Calculated properties

rhombohedral ordered InP0.5As0.5 (R-3m) was studied in DFT (LDA), where its volume equals 21 Å^3/atom.
Within DFT-r2SCAN, trigonal ScCu2S4 (P-3m1) is found to have a volume of 19 Å^3/atom.
rhombohedral GaInMgO4 (R3m) was studied in DFT-r2SCAN, where its volume equals 12 Å^3/atom.
Within PET-OMAD-S (machine-learned potential), Nb3W (Fm-3m) is found to have a volume of 17 Å^3/atom.
Measurements on NbO (Pm-3m) at ambient pressure find a volume of 12.44 Å³/atom (diffraction). cubic niobium monoxide (Pm-3m) (P = 3 GPa) was studied in DFT-PBEsol, where its volume equals 12 Å^3/atom.
rhombohedral TiSiC2 (R3m) was studied in DFT-PBE, where its volume equals 12 Å^3/atom.
rhombohedral Ti3CoS6 (R-3) was studied in DFT-r2SCAN, where its volume equals 17 Å^3/atom.
Experimentally, SnAuY (P63mc) has a volume of 22.87 Å³/atom (diffraction). hexagonal SnAuY (P6_3mc) was studied in DFT-r2SCAN, where its volume equals 24 Å^3/atom.
CoCuAl3 (P3m1) was studied in DFT-PBEsol, where its volume equals 14 Å^3/atom.
In the lab, PbPd3 (Pm-3m) shows a volume of 16.16 Å³/atom (diffraction). Within PET-OMAD-S (machine-learned potential), cubic PbPd3 (Pm-3m) is found to have a volume of 16 Å^3/atom.
tetragonal PdNa2H4 (I4/mmm) was studied in DFT-r2SCAN, where its volume equals 13 Å^3/atom.
tetragonal AlCuTa2 (P4/mmm) was studied in DFT-PBEsol, where its volume equals 15 Å^3/atom.